Computed values

Compound  Symmetry  Case  Method  Remark  Result  experiment
MgAl2C2  P6_3/mmc  -  r²SCAN  -  ρ 2.92 g/cm3; energy above the lowest-energy combination of other phases 80 meV per atom; cohesive energy Ec 4.93 eV per atom  -
TaCo3B2  P6/mmm  -  PBE  -  B0 284 GPa  -
Li5NiSb2  Pmmn  -  r²SCAN  -  enthalpy of formation -0.54 eV per atom  -
TaWMoP3  P3m1  -  PBEsol  -  B0 236 GPa  -
Li2VO3  R-3c  -  r²SCAN  -  net spin moment 0.17 Bohr magnetons per atom  -
Ti3Pd4NiSi8  Pm  -1.5% uniaxial strain along [100]  PBE  -  a 4.853 angstrom; lattice constant b 3.596 angstrom; c 13.51 angstrom; ρ 6.055 g/cm3; mean NN distance 2.430 angstrom; min. Si–1NN distance 2.336 angstrom  -
Li5Cu3S4  P3m1  -  r2SCANh  -  volume per atom 13.9 A^3/atom  -
Ni9H  P-3m1  -  r²SCAN  -  ρ 9.10 g/cm3; energy above the lowest-energy combination of other phases 18 meV per atom; cohesive energy Ec 4.41 eV per atom; DOS at the Fermi level 1.22 per eV per atom  -
Zr2NbVSb2  P-4m2  -  r²SCAN  -  ρ 7.79 g/cm3; cohesive energy Ec 5.16 eV per atom; DOS at the Fermi level 0.611 per eV per atom  -
Rb2KAsF6  Fm-3m  -  optB88-vdW  -  calculated band gap 4.66 eV  -
B2 CoAl  Pm-3m  +2.25% uniaxial strain along [110], other dimensions held  r²SCAN  doubtful  mean Fermi speed 2.865 10⁵ m/s  -
YCCl  C2/m  -  r2SCAN+rVV10  -  ρ 3.77 g/cm3; energy above the lowest-energy combination of other phases 96 meV per atom; cohesive energy Ec 5.92 eV per atom; DOS at the Fermi level 0.20 per eV per atom  -
IrSeBr  P-3  -  r2SCAN+D4  -  ρ 8.75 g/cm3  -
Hf5V2O13  Cm  -  PBE  -  maximum magnetic moment on an individual atom 1.46 μ_B; magnetisation μ0M 0.01 T; absolute spin polarisation at the Fermi level 17 %; ferromagnetic stabilization energy relative to the lowest competing magnetic order -16 meV per magnetic atom  -
Li3CaMg2Ge3  P-4m2  -  r²SCAN  -  ρ 3.19 g/cm3; energy above the lowest-energy combination of other phases 37 meV per atom; cohesive energy Ec 2.86 eV per atom; DOS at the Fermi level 0.16 per eV per atom  -
WTa3  P4/mmm  -  PBEsol  -  volume per atom 17.1 A^3/atom  -
TaH2  R3m  -  r²SCAN  -  ρ 13.21 g/cm3; energy above the lowest-energy combination of other phases 8 meV per atom; DOS at the Fermi level 0.26 per eV per atom  -
rock-salt LaTe  Fm-3m  -  PBEsol+SOC  -  volume per atom 32.6 A^3/atom  volume = 32.91 Å³/atom (diffraction)
downeyite (SeO2)  -  gap: HSE06, wavelength: 589, thickness: 500  r2SCAN+rVV10  -  calculated Kane energy at the minimum direct band gap 1.38 eV  -
LaCrF6  R-3  -  r2SCAN+U  -  enthalpy of formation -3.74 eV per atom  -
Ba2LuBiO6  R-3  -  HSE06  -  calculated band gap 3.58 eV  -
LiBaYO3  Cmcm  -  r2SCAN+rVV10  -  calculated minimum direct energy gap 3.76 eV  -
YMgAl  P-62m  -  PBEsol  -  ρ 3.36 g/cm3; DOS at the Fermi level 0.19 per eV per atom  -
KF2  I4/mmm  -  r²SCAN  -  ρ 2.58 g/cm3; energy above the lowest-energy combination of other phases -24 meV per atom; cohesive energy Ec 2.92 eV per atom  -
Lu5Pt2In4  Pbam  -  r²SCAN  -  ρ 11.36 g/cm3; energy above the lowest-energy combination of other phases -68 meV per atom; cohesive energy Ec 4.78 eV per atom; DOS at the Fermi level 0.45 per eV per atom  -
Sr2P2Se6  P2_1/c  -  r2SCAN+rVV10  -  calculated band gap 2.57 eV  -
ScInGaN3  P3m1  -  PBEsol  -  frequency of the lowest Γ-point optical mode (negative values denote imaginary frequencies) 110.9 cm^-1; κl,avg (300 K) 5.857 W/m-K; lattice contribution to the thermal conductivity normal to the c axis at room temperature 6.199 W/m-K; lattice thermal conductivity in the c direction at room temperature 5.173 W/m-K; average κL at room temperature (isotopically pure) 5.866 W/m-K; ⟨ε∞⟩ 9.469  -
Pt2AlSn2  P-4m2  wavelength: 633, thickness: 10  PBEsol  -  minimum plasma frequency over polarization directions 5.17 eV; reflectivity at 633 nm 74 %; plasmonic quality factor −ε1/ε2 at 633 nm 1.42; L* value 85; red–green coordinate a* 1; CIELAB yellow-blue coordinate b* 15  -
Li2GaAlO4  R3m  -  r²SCAN  -  net spin moment 0.00 Bohr magnetons per atom  -
AgGe3SbTe5  R3m  -  r2SCAN+rVV10  -  ρ 6.63 g/cm3; energy above the lowest-energy combination of other phases 33 meV per atom; cohesive energy Ec 3.12 eV per atom  -
GaAl2P2As  I-4m2  -  PET-OMat-S+D3(BJ) (machine-learned potential)  without LO-TO splitting  top zone-centre optical mode 445 cm^-1  -
YNbGe  P4/nmm  -  r²SCAN  -  enthalpy of formation -0.76 eV per atom  -